Q: What does DD-RSH-CAM give for an O_i center in orthorhombic CaSe2O5 (calcium diselenite) (Pbca)?
A: The transition level above valence band (+2/+1) is 0.38 eV, the transition level below conduction band (+2/+1) is 6.20 eV, the transition level above valence band (+1/0) is 2.13 eV, the transition level below conduction band (+1/0) is 4.46 eV, the transition level above valence band (0/-1) is 2.57 eV and the transition level below conduction band (0/-1) is 4.01 eV.

Task: estimate the r2SCAN+rVV10 result for a-Nb2O5–Bi2O3 (62 mol% Nb2O5, 38 mol% Bi2O3) (remark: a learned potential made the glass).
Answer: harmonic heat capacity (100 K) 0.165 J/(g K), harmonic heat capacity (150 K) 0.234 J/(g K), harmonic heat capacity (200 K) 0.286 J/(g K), harmonic heat capacity (250 K) 0.324 J/(g K), harmonic heat capacity (300 K) 0.352 J/(g K) and harmonic heat capacity (400 K) 0.388 J/(g K)

Task: estimate the DFT (r2SCAN) result for cubic LiIrAl2 (Fm-3m).
Answer: shear modulus 68.3 GPa, Young's modulus 177 GPa, Poisson ratio 0.30, density 7.78 g/cm³, hydrostatic bulk modulus 148 GPa and universal anisotropy index 2.3

Task: estimate the r2SCAN+rVV10 result for ZnB2C8N8 (P-3m1).
Answer: gap slope with pressure -136 meV/GPa, theoretical gap slope with log volume 2.85 eV, theoretical least direct gap slope with log volume 2.67 eV and hydrostatic bulk modulus 21.0 GPa

Task: estimate the DFT (r2SCAN) result for MgCu3Al9 (C2/m).
Answer: volume 15.4 Å³ per atom

Q: What does DFT (r2SCAN) give for monoclinic CoAlSi (P21/m)?
A: The field gradient Vzz (Co) is -3.38 ×10²¹ V/m², the field gradient's asymmetry (Co) is 0.66, the quadrupole coupling size (Co) is 34.4 MHz, the highest NQR line (Co) is 7.03 MHz, the field gradient Vzz (Al) is 3.07 ×10²¹ V/m² and the field gradient's asymmetry (Al) is 0.91.

Q: What does r2SCAN+rVV10 give for orthorhombic U2SiO8·2H2O (Fddd)?
A: The formation energy is -2.43 eV per atom.
Measurements on it find a formation enthalpy of -4045 kJ/mol for U2SiH4O10 (at 298 K, by oxide melt solution calorimetry).

Q: What does DFT (r2SCAN) give for CaLaCo (Cmcm)?
A: The field gradient Vzz (Ca) is -0.41 ×10²¹ V/m², the field gradient's asymmetry (Ca) is 0.09, the quadrupole coupling size (Ca) is 0.402 MHz, the highest NQR line (Ca) is 0.086 MHz, the field gradient Vzz (La) is -3.06 ×10²¹ V/m² and the field gradient's asymmetry (La) is 0.12.

Q: What does hybrid DFT (HSE06) give for Ti in place of Ni at the interface of NiGe(001) on Ge(001) (1.03×10¹⁴ per cm²) (remark: the Fermi level reaches a band edge; a coarse k-mesh; an idealized interface; the same calculation in r2SCAN failed its lab check)?
A: The shift of the electron barrier (doped less clean) is -0.05 eV.

Task: estimate the DFT (r2SCAN) result for orthorhombic LaMnInS3 (Pnma).
Answer: quadrupole coupling size (Mn) 38.4 MHz, highest NQR line (Mn) 10.7 MHz, field gradient Vzz (In) -6.28 ×10²¹ V/m², field gradient's asymmetry (In) 0.04, quadrupole coupling size (In) 117 MHz and highest NQR line (In) 19.5 MHz

Task: estimate the DFT (r2SCAN) result for AgZn4 (Immm).
Answer: width of hyperbolic range 0.00 eV and mean interband ε2 from 800 to 2500 nm 52

Q: What does DFT (r2SCAN) give for orthorhombic TiNbAl (Pnma)?
A: The unscreened plasma energy of free electrons is 2.39 eV, the least unscreened plasma energy over polarisations is 2.14 eV, the lowest plasmon is 18.26 eV, the sunlight absorbed by an opaque piece is 41 %, the daylight through a 10 nm film is 17 % and the width of hyperbolic range is 0.00 eV.

Q: What does r2SCAN with HSE06 band edges give for an Al_Ge center in orthorhombic ordered MgGe0.5Si0.5N2 (Pmn21) (remark: further charges may be stable)?
A: The emission width at 300 K (electron capture at charge 0) is 0.54 eV.

Q: What does r2SCAN+rVV10 give for rhombohedral Ba3LaInS6 (R-3c) (T/K = 300)?
A: The lattice thermal conductivity within one 100 nm grain (a) is 1.1 W/(m K), the lattice thermal conductivity within one 100 nm grain (b) is 1.1 W/(m K) and the lattice thermal conductivity within one 100 nm grain (c) is 1.7 W/(m K).

Task: estimate the DFT (r2SCAN) result for monoclinic SrC2 (strontium dicarbide) (C2/m).
Answer: volume 19.4 Å³ per atom
Experimentally, SrC2 (I4/mmm) has a volume of 19.09 Å³/atom (diffraction).

Q: What does hybrid DFT (HSE06) give for tetragonal Y2NBi (P4/nmm) (remark: without LO-TO splitting)?
A: The highest zone-center phonon is 509 cm⁻¹.

Q: What does r2SCAN+U shifted to the HSE06 gap give for orthorhombic TlCoGaO4 (Imma)?
A: The theoretical onset above band gap is 1.08 eV, the onset of direct absorption at 10 per μm is 3.25 eV, the direct absorption at 589 nm is 0.39 per μm and the efficiency of an ideal solar cell 0.5 μm thick by direct absorption is 10.6 %.

Task: estimate the r2SCAN+rVV10 shifted to the HSE06 gap result for Cs2CaGeI6 (P4/mmm).
Answer: theoretical onset above band gap 0.03 eV, onset of direct absorption at 10 per μm 2.12 eV, direct absorption at 589 nm 9.8 per μm and efficiency of an ideal solar cell 0.5 μm thick by direct absorption 29.5 %

Task: estimate the DFT (r2SCAN) result for orthorhombic ordered Ta0.5Nb0.5W7 (Cmmm).
Answer: states at the Fermi level per eV per atom of its element (Ta 5d) 0.24, states at the Fermi level per eV per atom of its element (Nb 4d) 0.26 and states at the Fermi level per eV per atom of its element (W 5d) 0.29

Q: What does DFT (r2SCAN) give for FeB-type titanium monoboride?
A: The cohesive energy is 6.31 eV per atom.
As measured, it has a cohesive energy of 279 kcal/mol (298 K).

Q: What does DFT (r2SCAN) give for orthorhombic Sc5Mg2Co2 (Cmce)?
A: The mean Bader charge (Sc) is 1.18 e, the mean Bader charge (Mg) is -0.75 e and the mean Bader charge (Co) is -2.20 e.

Task: estimate the DFT (r2SCAN) result for rhombohedral PdPt2Au (R-3m).
Answer: bulk modulus 218 GPa

Task: estimate the r2SCAN shifted to the HSE06 gap result for trigonal CsTlHfF6 (P312).
Answer: refractive index at 589 nm (across c) 1.53 and refractive index at 589 nm (along c) 1.51

Task: estimate the r2SCANh, of the electrons alone, at long wavelengths result for PrLuO3 (Pnma).
Answer: birefringence 0.065 and refractive index 2.029